1. Ag1 K3 O2 Rb2 Te1 in Pmm2, +2% (100) biaxial strain: r²SCAN lattice constant a 5.313 Å, lattice constant b 5.634 Å, lattice constant c 9.779 Å, density 3.152 g/cm³, mean distance to the nearest neighbour 2.617 Å, shortest distance from K to its first shell of neighbours 2.676 Å
2. hexagonal InGaO3 in P63/mmc, at 3 GPa: r²SCAN lattice constant a 3.305 Å, lattice constant c 11.98 Å, density 6.812 g/cm³, mean distance to the nearest neighbour 1.978 Å, mean distance from the Ga site to its 5 nearest neighbours 1.924 Å; vs observed: InGaO3 (P63/mmc) at ambient pressure: a = 3.31, c = 12.039 Å (diffraction)
3. Ti4CoPd in P4/mmm: GGA-PBEsol lattice constant a 2.992 Å, lattice constant c 9.828 Å, density 6.735 g/cm³, mean distance to the nearest neighbour 2.640 Å
4. Cd4 S1 Se3 in Cm: r²SCAN lattice constant a 15.85 Å, lattice constant b 4.296 Å, lattice constant c 7.437 Å, density 5.335 g/cm³, mean distance to the nearest neighbour 2.603 Å, β of the conventional cell 118.0 °
5. MgPt2In in Pmm2: r²SCAN lattice constant a 2.966 Å, lattice constant b 4.713 Å, lattice constant c 4.774 Å, density 13.17 g/cm³, mean distance to the nearest neighbour 2.784 Å
6. SrC₂-I: RPBE lattice constant a 4.196 Å, lattice constant c 6.866 Å; vs observed: a = 4.11 Å
7. Na4SrTe2F2 in P4/mmm: r²SCAN+D3(BJ) lattice constant a 4.557 Å, lattice constant c 13.21 Å, density 2.863 g/cm³, mean distance to the nearest neighbour 2.611 Å, shortest distance from Sr to its first shell of neighbours 3.222 Å, longest distance from Sr to its first shell of neighbours 3.222 Å
8. Al1 As1 B3 P3 in Pm, arsenic-site silicon (Si_As), sublattice concentration 1/8: r²SCAN lattice constant a 5.683 Å, lattice constant b 3.361 Å, lattice constant c 5.969 Å, mean distance from the doped site to its 4 nearest neighbours 2.114 Å, change in volume per atom -0.490 %
9. In1 Pb1 Rh3 S2 in R-3m: r²SCAN lattice constant a 5.688 Å, lattice constant c 13.81 Å; vs observed: a = 5.62, c = 13.69 Å (hexagonal)
10. Pb7 S1 Se5 Te1 in R3m: r²SCAN lattice constant a 4.385 Å, lattice constant c 75.12 Å, density 7.986 g/cm³, mean distance to the nearest neighbour 3.083 Å
11. zircon-type ScVO₄, scandium-site niobium (Nb_Sc), sublattice concentration 1/6: r²SCAN lattice constant a 6.754 Å, lattice constant c 6.125 Å, mean distance from the doped site to its 8 nearest neighbours 2.158 Å, change in volume per atom -0.658 %
12. CrRu2ZnGa in Pmmn: GGA-PBEsol lattice constant a 2.968 Å, lattice constant b 14.86 Å, lattice constant c 5.954 Å, density 9.847 g/cm³, mean distance to the nearest neighbour 2.550 Å
13. δ-AuSn in P63/mmc: B3LYP lattice constant a 4.473 Å, lattice constant c 5.752 Å; vs observed: a = 4.323, c = 5.517 Å (δ)
14. H8 N2 S2 Si4 in C2/c, -2% (100) biaxial strain: r²SCAN+rVV10 lattice constant a 15.01 Å, lattice constant b 4.663 Å, lattice constant c 12.46 Å, density 1.646 g/cm³, mean distance to the nearest neighbour 1.562 Å, shortest distance from N to its first shell of neighbours 1.468 Å
15. Cd1 Ge1 S4 Tl2 in I-42m: r²SCAN lattice constant a 7.835 Å, lattice constant c 6.573 Å, density 5.943 g/cm³, mean distance to the nearest neighbour 2.537 Å
16. Ga2 N1 Sb1 in Pmc2₁: r²SCAN lattice constant a 3.694 Å, lattice constant b 6.617 Å, lattice constant c 6.127 Å, density 6.103 g/cm³, mean distance to the nearest neighbour 2.162 Å, shortest distance from N to its first shell of neighbours 1.980 Å
17. Ir1 Sr2 Zn1 in Cm: GGA-PBEsol lattice constant a 7.487 Å, lattice constant b 4.318 Å, lattice constant c 8.214 Å, density 5.693 g/cm³, mean distance to the nearest neighbour 2.825 Å, mean distance from Zn to its 3 nearest neighbours 2.494 Å
18. Ge1 Li2 Mg1 S4 in I-4: HSE lattice constant a 5.618 Å, lattice constant c 10.57 Å, density 2.379 g/cm³, mean distance to the nearest neighbour 2.304 Å
19. antifluorite Li₂O: HSEsol lattice constant a 4.534 Å; vs observed: a = 4.611 Å (anti-fluorite, 298 K)
20. PtZr3Se6Te2 in P3m1, at 4.5 GPa: r²SCAN+rVV10 lattice constant a 3.761 Å, lattice constant c 22.94 Å, density 7.077 g/cm³, mean distance to the nearest neighbour 2.657 Å, mean distance from the Pt site to its 6 nearest neighbours 2.570 Å
21. Mg2 O4 Pd1 in Cmmm, oxygen-site sulfur (S_O) (4-fold site), x_S = 12.5%: HSE lattice constant a 5.914 Å, lattice constant b 8.942 Å, lattice constant c 3.020 Å, mean distance from the doped site to its 4 nearest neighbours 2.385 Å, change in volume per atom 5.694 %
22. Ga2 Ir2 Mg1 in P4/mbm, under 1.5 GPa pressure: r²SCAN lattice constant a 7.214 Å, lattice constant c 2.875 Å, density 12.17 g/cm³, mean distance to the nearest neighbour 2.576 Å, shortest distance from Mg to its first shell of neighbours 2.808 Å, longest distance from Mg to its first shell of neighbours 3.061 Å
23. Al2 La1 Zn2 in I4/mmm: r²SCAN lattice constant a 4.249 Å, lattice constant c 10.94 Å, density 5.440 g/cm³, mean distance to the nearest neighbour 2.683 Å; vs observed: a = 4.292, c = 11.015 Å (diffraction)
24. wolframite-type MgMoO4 in P2/c, Pd substituting for Mo, 1 in 4: HSE lattice constant a 4.653 Å, lattice constant b 5.662 Å, lattice constant c 4.972 Å, mean distance from the doped site to its 4 nearest neighbours 1.947 Å, change in volume per atom 0.582 %
25. Ca2AlTaO6 in P21/c, S substituting for O (site 1 of 3), 1 in 24: HSE lattice constant a 5.451 Å, lattice constant b 5.527 Å, lattice constant c 9.357 Å, mean distance from the doped site to its 2 nearest neighbours 2.260 Å, change in volume per atom 3.508 %
26. Ca5 In4 Zn1 in P4/mmm: r²SCAN lattice constant a 3.823 Å, lattice constant c 18.84 Å, density 4.373 g/cm³, mean distance to the nearest neighbour 3.285 Å, shortest distance between two atoms 3.228 Å
27. Cd2 Pb3 S3 Te2 in R3m, uniaxially strained by -1.5% along [1-100]: HSE lattice constant a 4.203 Å, lattice constant c 52.01 Å, density 7.414 g/cm³, mean distance to the nearest neighbour 2.894 Å, shortest distance from Te to its first shell of neighbours 2.993 Å, longest distance from Te to its first shell of neighbours 3.227 Å
28. Cu1 Mg1 O4 V1 in Cmcm, oxygen-site sulfur (S_O) (4-fold site), sublattice concentration 1/16: HSE lattice constant a 5.894 Å, lattice constant b 8.627 Å, lattice constant c 6.397 Å, mean distance from the doped site to its nearest neighbour 2.151 Å, change in volume per atom 4.832 %
29. L12 TiRh₃: vdW-DF3-opt2 lattice constant a 3.822 Å; vs observed: a = 3.845 Å (annealed at 600 to 900 C)
30. F1 H1 Sr1 in P4/nmm: r²SCAN lattice constant a 4.120 Å, lattice constant c 5.823 Å
31. RhCo3Ni2 in Amm2, -2.4% biaxial strain in the (001) plane: GGA-PBEsol lattice constant a 3.941 Å, lattice constant b 7.365 Å, lattice constant c 4.439 Å, density 10.24 g/cm³, mean distance to the nearest neighbour 2.424 Å, shortest distance from Ni to its first shell of neighbours 2.413 Å
32. Pt2 Se6 Zr1 in P-3m1, zirconium-site hafnium (Hf_Zr), sublattice concentration 1/4: r²SCAN+D3(BJ) lattice constant a 3.734 Å, lattice constant c 16.77 Å, mean distance from the doped site to its 6 nearest neighbours 2.658 Å, change in volume per atom 0.117 %